Calculated properties

KTl₂TbBr₆ (R3, no. 146); r²SCAN+rVV10 (remark: 4f levels left out); energy above hull: 35 meV/atom; density: 4.95 g/cm³; formation energy with spin-orbit coupling: -1.590 eV/atom
RbTl₃Cl₄ (Cmmm, no. 65); r²SCAN+rVV10; energy above hull: 31 meV/atom; cohesive energy: 3.09 eV/atom; density: 5.31 g/cm³; formation energy with spin-orbit coupling: -1.383 eV/atom
Tm₂Te₅O₁₃ (P-1, no. 2); r²SCAN+rVV10 (remark: 4f levels left out); energy above hull: 3 meV/atom; density: 6.70 g/cm³; formation energy with spin-orbit coupling: -1.928 eV/atom
CsRb₂UBr₆ (P2₁/c, no. 14); r²SCAN+U; energy above hull: 26 meV/atom; density: 3.94 g/cm³
Rb₂GeS₃ (C2/m, no. 12); r²SCAN+rVV10; energy above hull: 0.0 meV/atom; cohesive energy: 3.62 eV/atom; density: 3.14 g/cm³
Sr₃EuN₂I₂ (P3m1, no. 156); r²SCAN+rVV10; energy above hull: 12 meV/atom; cohesive energy: 3.96 eV/atom; density: 5.55 g/cm³; formation energy with spin-orbit coupling: -1.361 eV/atom
LiErSe₂ (R-3m, no. 166); r2SCAN meta-GGA (remark: 4f levels left out); energy above hull: 0.0 meV/atom; density: 6.09 g/cm³
SbAsTe₃ (Pnma, no. 62); r²SCAN+rVV10; energy above hull: 11 meV/atom; cohesive energy: 2.73 eV/atom; density: 6.08 g/cm³; formation energy with spin-orbit coupling: -0.052 eV/atom
monoclinic TcO₂; r2SCAN meta-GGA; energy above hull: 0.0 meV/atom; cohesive energy: 5.65 eV/atom; density: 6.67 g/cm³ [expt.: density 6.9 g/cm³]
K₂GaAlSe₄ (I-4, no. 82); r²SCAN+rVV10; energy above hull: 51 meV/atom; cohesive energy: 3.61 eV/atom; density: 3.64 g/cm³
CaYCuS3 (Pnma); r2SCAN meta-GGA; energy above hull: 0.0 meV/atom; cohesive energy: 5.06 eV/atom; density: 3.87 g/cm³
CsAuO (I4/mmm, no. 139); r²SCAN+rVV10; energy above hull: 0.0 meV/atom; cohesive energy: 3.43 eV/atom; density: 7.35 g/cm³; formation energy with spin-orbit coupling: -0.947 eV/atom [expt.: CsAuO (tetragonal, KAgO type, I-4): density 7.21 g/cm³ (X-ray)]
Na₆Po₂O (P-3m1, no. 164); r2SCAN meta-GGA; energy above hull: 13 meV/atom; cohesive energy: 2.60 eV/atom; density: 4.28 g/cm³; formation energy with spin-orbit coupling: -1.040 eV/atom
K₃NpPu₃Se₈ (R-3m, no. 166); r²SCAN+rVV10; energy above hull: 11 meV/atom; cohesive energy: 4.48 eV/atom; density: 5.99 g/cm³
leiteite ZnAs₂O₄; r²SCAN+rVV10; energy above hull: 0.0 meV/atom; cohesive energy: 4.18 eV/atom; density: 4.70 g/cm³ [expt.: density 4.62 g/cm³ (leiteite, single crystal)]
C₆H₆IN (P3₂, no. 145); r²SCAN+rVV10; energy above hull: 246 meV/atom; cohesive energy: 4.77 eV/atom; density: 2.28 g/cm³; formation energy with spin-orbit coupling: -0.013 eV/atom
C₈H₁₈Cl₂Cu₂S₂ (P2₁/c, no. 14); r²SCAN+rVV10; energy above hull: 32 meV/atom; cohesive energy: 4.02 eV/atom; density: 2.09 g/cm³
NaMnICl₂ (P2₁/m, no. 11); r²SCAN+U+rVV10; energy above hull: 97 meV/atom; density: 2.85 g/cm³; formation energy with spin-orbit coupling: -1.480 eV/atom
CsRa₂Nb₃O₁₀ (P4/mmm, no. 123); r2SCAN meta-GGA; energy above hull: 9 meV/atom; cohesive energy: 6.19 eV/atom; density: 6.60 g/cm³; formation energy with spin-orbit coupling: -2.985 eV/atom
C₃₂H₃₄N₄O₁₀ (P-1, no. 2); r²SCAN+rVV10; energy above hull: 179 meV/atom; cohesive energy: 4.98 eV/atom; density: 1.47 g/cm³
KNaNdNbO₅ (P4/nmm, no. 129); r2SCAN meta-GGA (remark: 4f levels left out); energy above hull: 0.0 meV/atom; density: 4.64 g/cm³
CsBaBiI₆ (P312, no. 149); r²SCAN+rVV10; energy above hull: 88 meV/atom; cohesive energy: 2.85 eV/atom; density: 4.27 g/cm³; formation energy with spin-orbit coupling: -1.215 eV/atom
Na₃Np₂PuSe₆ (C2/m, no. 12); r²SCAN+rVV10; energy above hull: 0.0 meV/atom; cohesive energy: 4.51 eV/atom; density: 6.59 g/cm³; formation energy with spin-orbit coupling: -1.711 eV/atom
Rb₂Cr₂SnSe₆ (C2/m, no. 12); r²SCAN+rVV10; energy above hull: 8 meV/atom; cohesive energy: 3.59 eV/atom; density: 4.82 g/cm³; formation energy with spin-orbit coupling: -0.970 eV/atom
Ba2La2Si4O13 (P-1); r2SCAN meta-GGA; energy above hull: 0.0 meV/atom; cohesive energy: 6.60 eV/atom; density: 4.89 g/cm³
K₂Cu₂MnBr₆ (C2/m, no. 12); r²SCAN+U+rVV10; energy above hull: 67 meV/atom; density: 3.94 g/cm³
Sr₂YGaCr₂O₇ (Ima2, no. 46); r²SCAN+U; energy above hull: 58 meV/atom; density: 5.28 g/cm³
C₅H₁₂MnN₂O₉ (P-1, no. 2); r²SCAN+U+rVV10; energy above hull: 111 meV/atom; density: 1.87 g/cm³
Ag3CuO2 (R-3m); r2SCAN meta-GGA; energy above hull: 84 meV/atom; cohesive energy: 3.29 eV/atom; density: 7.00 g/cm³
Ho₂Ge₂O₇ (P4₁2₁2, no. 92); r2SCAN meta-GGA (remark: 4f levels left out); energy above hull: 12 meV/atom; density: 6.87 g/cm³
Ta3SBr7 (Cm); r²SCAN+rVV10; energy above hull: 0.0 meV/atom; cohesive energy: 4.59 eV/atom; density: 6.85 g/cm³; formation energy with spin-orbit coupling: -1.088 eV/atom
PbTiO₃ (P2₁/c, no. 14); r2SCAN meta-GGA; energy above hull: 123 meV/atom; cohesive energy: 5.63 eV/atom; density: 6.37 g/cm³; formation energy with spin-orbit coupling: -2.360 eV/atom [expt.: PbTiO3 (P4mm): density 7.9 g/cm³ (single crystal), formation enthalpy -1194 kJ/mol (298 K, Kubaschewski's thermochemical tables)]